DFT results

ScAlO3 perovskite (space group Pnma) by first-order quasi-harmonic phonons in HSE06 (with r2SCAN's k-mesh correction) → mean linear thermal expansivity α<sub>V</sub>/3 at 300 K from HSE06 7.3 ×10⁻⁶ K⁻¹, linear expansion coefficient α averaged over 300–1000 K with the HSE06 hybrid functional 9.1 ×10⁻⁶ K⁻¹, HSE06 Grüneisen parameter γ at 300 K 1.53, HSE06-calculated thermal pressure slope α<sub>V</sub>·K<sub>T</sub> at 300 K 4.75 MPa/K, HSE06 bulk modulus (Reuss average) at 300 K 215.7 GPa, HSE06 isobaric heat capacity at 300 K 88.5 J/(mol K) [observed: linear thermal expansion coefficient = 9 10⁻⁶/K (283 to 1373 K, high-temperature X-ray powder diffraction), bulk modulus = 232 GPa (orthorhombic perovskite, 298 K)]
Be2SiO4 (space group I-42d) by first-order quasi-harmonic phonons in HSE06 (with r2SCAN's k-mesh correction) → mean linear thermal expansivity α<sub>V</sub>/3 at 300 K from HSE06 3.7 ×10⁻⁶ K⁻¹, linear expansion coefficient α averaged over 300–1000 K with the HSE06 hybrid functional 6.3 ×10⁻⁶ K⁻¹, HSE06 Grüneisen parameter γ at 300 K 0.79, HSE06-calculated thermal pressure slope α<sub>V</sub>·K<sub>T</sub> at 300 K 2.21 MPa/K, HSE06 bulk modulus (Reuss average) at 300 K 197.5 GPa, HSE06 isobaric heat capacity at 300 K 96.6 J/(mol K) [observed: Be2SiO4 (phenacite, R-3): linear thermal expansion coefficient = 6.4 10⁻⁶/K, Grüneisen parameter = 1.02 (high-temperature limit, thermal expansion), heat capacity = 22.84 cal/(mol K) (298 K); Be2SiO4 (phenakite, R-3): bulk modulus = 201 GPa (single crystal, isothermal, single-crystal XRD compression)]
full-Heusler Fe<sub>2</sub>TiSi by first-order quasi-harmonic phonons in HSE06 (with r2SCAN's k-mesh correction) → mean linear thermal expansivity α<sub>V</sub>/3 at 300 K from HSE06 6.1 ×10⁻⁶ K⁻¹, linear expansion coefficient α averaged over 300–1000 K with the HSE06 hybrid functional 7.0 ×10⁻⁶ K⁻¹, HSE06 Grüneisen parameter γ at 300 K 1.52, HSE06-calculated thermal pressure slope α<sub>V</sub>·K<sub>T</sub> at 300 K 4.69 MPa/K, HSE06 bulk modulus (Reuss average) at 300 K 253.5 GPa, HSE06 isobaric heat capacity at 300 K 83.6 J/(mol K)
cubic Ba26 Lu1 N1 O26 (space group Fm-3m, cubic) by first-order quasi-harmonic phonons in HSE06 (with r2SCAN's k-mesh correction) → mean linear thermal expansivity α<sub>V</sub>/3 at 300 K from HSE06 16.4 ×10⁻⁶ K⁻¹, linear expansion coefficient α averaged over 300–1000 K with the HSE06 hybrid functional 16.9 ×10⁻⁶ K⁻¹, HSE06 Grüneisen parameter γ at 300 K 1.96, HSE06-calculated thermal pressure slope α<sub>V</sub>·K<sub>T</sub> at 300 K 3.62 MPa/K, HSE06 bulk modulus (Reuss average) at 300 K 70.5 GPa, HSE06 isobaric heat capacity at 300 K 1296 J/(mol K)
FeB-type TiSi (space group Pnma) by first-order quasi-harmonic phonons in HSE06 (with r2SCAN's k-mesh correction) → mean linear thermal expansivity α<sub>V</sub>/3 at 300 K from HSE06 7.5 ×10⁻⁶ K⁻¹, linear expansion coefficient α averaged over 300–1000 K with the HSE06 hybrid functional 8.56 ×10⁻⁶ K⁻¹, HSE06 Grüneisen parameter γ at 300 K 1.49, HSE06-calculated thermal pressure slope α<sub>V</sub>·K<sub>T</sub> at 300 K 3.55 MPa/K, HSE06 bulk modulus (Reuss average) at 300 K 156.1 GPa, HSE06 isobaric heat capacity at 300 K 42.4 J/(mol K) [observed: linear thermal expansion coefficient = 8.8 10⁻⁶/K (293 to 643 K), heat capacity = 45.4 J/(mol K) (298 K)]
Y2HfO5 (space group Cmcm) by first-order quasi-harmonic phonons in HSE06 (with r2SCAN's k-mesh correction) → mean linear thermal expansivity α<sub>V</sub>/3 at 300 K from HSE06 4.5 ×10⁻⁶ K⁻¹, linear expansion coefficient α averaged over 300–1000 K with the HSE06 hybrid functional 5.6 ×10⁻⁶ K⁻¹, HSE06 Grüneisen parameter γ at 300 K 0.96, HSE06-calculated thermal pressure slope α<sub>V</sub>·K<sub>T</sub> at 300 K 2.03 MPa/K, HSE06 bulk modulus (Reuss average) at 300 K 149.8 GPa, HSE06 isobaric heat capacity at 300 K 158.4 J/(mol K)
monoclinic Ge3 O17 Si2 Sr1 Y4 (space group P2<sub>1</sub>/m, monoclinic) by first-order quasi-harmonic phonons in HSE06 (with r2SCAN's k-mesh correction) → mean linear thermal expansivity α<sub>V</sub>/3 at 300 K from HSE06 3.2 ×10⁻⁶ K⁻¹, linear expansion coefficient α averaged over 300–1000 K with the HSE06 hybrid functional 4.4 ×10⁻⁶ K⁻¹, HSE06 Grüneisen parameter γ at 300 K 0.43, HSE06-calculated thermal pressure slope α<sub>V</sub>·K<sub>T</sub> at 300 K 0.93 MPa/K, HSE06 bulk modulus (Reuss average) at 300 K 94.6 GPa, HSE06 isobaric heat capacity at 300 K 489 J/(mol K)
orthorhombic Ca1 O5 Ti2 (space group Pmmn, orthorhombic) by first-order quasi-harmonic phonons in HSE06 (with r2SCAN's k-mesh correction) → mean linear thermal expansivity α<sub>V</sub>/3 at 300 K from HSE06 10.5 ×10⁻⁶ K⁻¹, linear expansion coefficient α averaged over 300–1000 K with the HSE06 hybrid functional 11.9 ×10⁻⁶ K⁻¹, HSE06 Grüneisen parameter γ at 300 K 0.84, HSE06-calculated thermal pressure slope α<sub>V</sub>·K<sub>T</sub> at 300 K 1.96 MPa/K, HSE06 bulk modulus (Reuss average) at 300 K 62.3 GPa, HSE06 isobaric heat capacity at 300 K 148.8 J/(mol K)
rhombohedral C5 Mo1 Ti4 (space group R-3m, rhombohedral) by first-order quasi-harmonic phonons in HSE06 (with r2SCAN's k-mesh correction) → mean linear thermal expansivity α<sub>V</sub>/3 at 300 K from HSE06 6.2 ×10⁻⁶ K⁻¹, linear expansion coefficient α averaged over 300–1000 K with the HSE06 hybrid functional 7.63 ×10⁻⁶ K⁻¹, HSE06 Grüneisen parameter γ at 300 K 1.88, HSE06-calculated thermal pressure slope α<sub>V</sub>·K<sub>T</sub> at 300 K 5.38 MPa/K, HSE06 bulk modulus (Reuss average) at 300 K 287.7 GPa, HSE06 isobaric heat capacity at 300 K 174 J/(mol K)
tetragonal N2 Sn1 Zn1 (space group P-4m2, tetragonal) by first-order quasi-harmonic phonons in HSE06 (with r2SCAN's k-mesh correction) → mean linear thermal expansivity α<sub>V</sub>/3 at 300 K from HSE06 4.5 ×10⁻⁶ K⁻¹, linear expansion coefficient α averaged over 300–1000 K with the HSE06 hybrid functional 5.8 ×10⁻⁶ K⁻¹, HSE06 Grüneisen parameter γ at 300 K 0.87, HSE06-calculated thermal pressure slope α<sub>V</sub>·K<sub>T</sub> at 300 K 2.01 MPa/K, HSE06 bulk modulus (Reuss average) at 300 K 149.4 GPa, HSE06 isobaric heat capacity at 300 K 75.6 J/(mol K)
tetragonal SrWO<sub>4</sub> by first-order quasi-harmonic phonons in HSE06 (with r2SCAN's k-mesh correction) → mean linear thermal expansivity α<sub>V</sub>/3 at 300 K from HSE06 13.8 ×10⁻⁶ K⁻¹, linear expansion coefficient α averaged over 300–1000 K with the HSE06 hybrid functional 14.8 ×10⁻⁶ K⁻¹, HSE06 Grüneisen parameter γ at 300 K 1.28, HSE06-calculated thermal pressure slope α<sub>V</sub>·K<sub>T</sub> at 300 K 2.71 MPa/K, HSE06 bulk modulus (Reuss average) at 300 K 62.9 GPa, HSE06 isobaric heat capacity at 300 K 115.8 J/(mol K) [observed: linear thermal expansion coefficient = 13.21 10⁻⁶/K (scheelite, along c, 303 K, X-ray powder diffraction), bulk modulus = 63 GPa (scheelite, powder, ADXRD in diamond-anvil cell), heat capacity = 31.413 cal/(mol K) (298 K)]
Sr4Dy2NiAl2O11 (space group C2/m) by first-order quasi-harmonic phonons in HSE06 (with r2SCAN's k-mesh correction) → mean linear thermal expansivity α<sub>V</sub>/3 at 300 K from HSE06 10.9 ×10⁻⁶ K⁻¹, linear expansion coefficient α averaged over 300–1000 K with the HSE06 hybrid functional 12.3 ×10⁻⁶ K⁻¹, HSE06 Grüneisen parameter γ at 300 K 1.71, HSE06-calculated thermal pressure slope α<sub>V</sub>·K<sub>T</sub> at 300 K 4.48 MPa/K, HSE06 bulk modulus (Reuss average) at 300 K 132.4 GPa, HSE06 isobaric heat capacity at 300 K 404 J/(mol K)
chalcopyrite ZnGeAs<sub>2</sub> by first-order quasi-harmonic phonons in HSE06 (with r2SCAN's k-mesh correction) → mean linear thermal expansivity α<sub>V</sub>/3 at 300 K from HSE06 6.9 ×10⁻⁶ K⁻¹, linear expansion coefficient α averaged over 300–1000 K with the HSE06 hybrid functional 7.5 ×10⁻⁶ K⁻¹, HSE06 Grüneisen parameter γ at 300 K 0.83, HSE06-calculated thermal pressure slope α<sub>V</sub>·K<sub>T</sub> at 300 K 1.41 MPa/K, HSE06 bulk modulus (Reuss average) at 300 K 66.6 GPa, HSE06 isobaric heat capacity at 300 K 93.6 J/(mol K)
wolframite-type ScTaO<sub>4</sub> by first-order quasi-harmonic phonons in HSE06 (with r2SCAN's k-mesh correction) → mean linear thermal expansivity α<sub>V</sub>/3 at 300 K from HSE06 4.2 ×10⁻⁶ K⁻¹, linear expansion coefficient α averaged over 300–1000 K with the HSE06 hybrid functional 5.5 ×10⁻⁶ K⁻¹, HSE06 Grüneisen parameter γ at 300 K 0.91, HSE06-calculated thermal pressure slope α<sub>V</sub>·K<sub>T</sub> at 300 K 2.41 MPa/K, HSE06 bulk modulus (Reuss average) at 300 K 188.6 GPa, HSE06 isobaric heat capacity at 300 K 112.2 J/(mol K)
orthorhombic Ge1 Rh1 (space group Pnma, orthorhombic) by first-order quasi-harmonic phonons in HSE06 (with r2SCAN's k-mesh correction) → mean linear thermal expansivity α<sub>V</sub>/3 at 300 K from HSE06 11.5 ×10⁻⁶ K⁻¹, linear expansion coefficient α averaged over 300–1000 K with the HSE06 hybrid functional 12.2 ×10⁻⁶ K⁻¹, HSE06 Grüneisen parameter γ at 300 K 2.20, HSE06-calculated thermal pressure slope α<sub>V</sub>·K<sub>T</sub> at 300 K 5.79 MPa/K, HSE06 bulk modulus (Reuss average) at 300 K 161.9 GPa, HSE06 isobaric heat capacity at 300 K 48.2 J/(mol K)
Ga4Si3P4N12 (space group P-43n) by first-order quasi-harmonic phonons in HSE06 (with r2SCAN's k-mesh correction) → mean linear thermal expansivity α<sub>V</sub>/3 at 300 K from HSE06 2.1 ×10⁻⁶ K⁻¹, linear expansion coefficient α averaged over 300–1000 K with the HSE06 hybrid functional 3.4 ×10⁻⁶ K⁻¹, HSE06 Grüneisen parameter γ at 300 K 0.54, HSE06-calculated thermal pressure slope α<sub>V</sub>·K<sub>T</sub> at 300 K 1.09 MPa/K, HSE06 bulk modulus (Reuss average) at 300 K 176.1 GPa, HSE06 isobaric heat capacity at 300 K 340 J/(mol K)